Calculated properties

* CsBaBi (space group Pnma): HSE06 magnetic moment per atom 0.00 μ_B/atom
* alpha-titanium (space group P63/mmc, no. 194), -1.2% (0001) biaxial strain: PBEsol calculated bandgap 0.00 eV [measured: unstrained Ti (P63/mmc): band gap 0 eV (a metal, no gap)]
* Br3InRb (space group R-3, no. 148): HSE06 calculated bandgap 1.82 eV
* Si2TaTi (space group P4/mmm, no. 123): LAK (remark: doubtful) average vF 5.090 10⁵ m/s
* scandium thiophosphate (space group P4/nbm, no. 125): r2SCAN+D4 volume 20.9 Å³ per atom
* CuRb3S4Zr (space group P2/c, no. 13): r2SCAN mass per unit volume 3.13 g/cm^3, energy above the convex hull of competing phases 71 meV atom⁻¹, cohesive energy (E_coh) 4.00 eV/atom
* H2KP (space group P21/m, no. 11): r2SCAN+rVV10 formation energy per atom -0.35 eV/atom
* Cr3W (space group Fm-3m, no. 225): PBEsol electronic density of states near the Fermi level (within about 0.4 eV) 0.718 states/eV per atom, G_Hill 129.5 GPa, Young's modulus (Voigt–Reuss–Hill average) 337.9 GPa, highest phonon frequency at q = 0 for the cell used in the calculation 294.2 cm⁻¹, mixing enthalpy (reference states: Cr and W, both in space group Im-3m) 66.11 meV atom⁻¹, polycrystalline Poisson's ratio ν (Hill average) 0.305
* KAu4 (space group I4/mmm): r2SCAN mass per unit volume 12.57 g/cm^3, energy above the convex hull of competing phases 210 meV atom⁻¹, DOS at the Fermi level 0.25 per eV per atom
* diyttrium carbide (space group R-3m, no. 166), -2% (0001) biaxial strain: PBEsol ρλ perpendicular to the c-axis 13.77 10⁻¹⁶ Ω m², ρλ figure of merit for c-axis transport 28.95 10⁻¹⁶ Ω m², strain energy Es 10.69 meV atom⁻¹, mean in-plane stress σ∥ (positive = tensile) -3.993 GPa
* Sb2Se2Te (space group R-3m, no. 166), free-standing 2D crystal, N = 2 layers: MACE-MPA-0+D3(BJ) (machine-learned potential) energy of cleavage 0.44 J/m^2
* alpha-bismuth monobromide: r2SCAN+D4, averaged at 300 K ⟨mh*⟩ 0.61 m_0
* scandium monoselenide (space group P-6m2, no. 187): r2SCAN formation energy per atom -1.77 eV/atom
* cubic boron arsenide, -2.4% (111) biaxial strain: r2SCAN volume 13.1 Å³ per atom [measured: unstrained BAs (F-43m): volume 13.63 Å³/atom (diffraction)]
* ZnBe2Cl6 (space group I-42d): PBE mass per unit volume 2.24 g/cm^3, energy above the convex hull of competing phases 22 meV atom⁻¹, cohesive energy (E_coh) 3.26 eV/atom
* CoNi4Th (space group R-3m, no. 166), double counting: fixed, kelvin: 600: PBEsol+DMFT at 600 K with a fixed double counting smaller of the magnetic-ion shares of the valence and conduction band edge states in DMFT, taken as 0 when no gap exists or a wide band sets it 0.0 %